When CeVO4 (I41/amd) is calculated with r2SCAN+U, the fractional change in magnetic moment per fractional change in volume is 0.41 and the bulk modulus is 110 GPa. In the lab, it shows a bulk modulus of 125 GPa (zircon, powder, 300 K, high-pressure synchrotron XRD).
We ran r2SCAN on NiAuSn (F-43m) and found that its real part of the dielectric function at 633 nm is -6.5 and its imaginary permittivity ε″ at 633 nm is 14.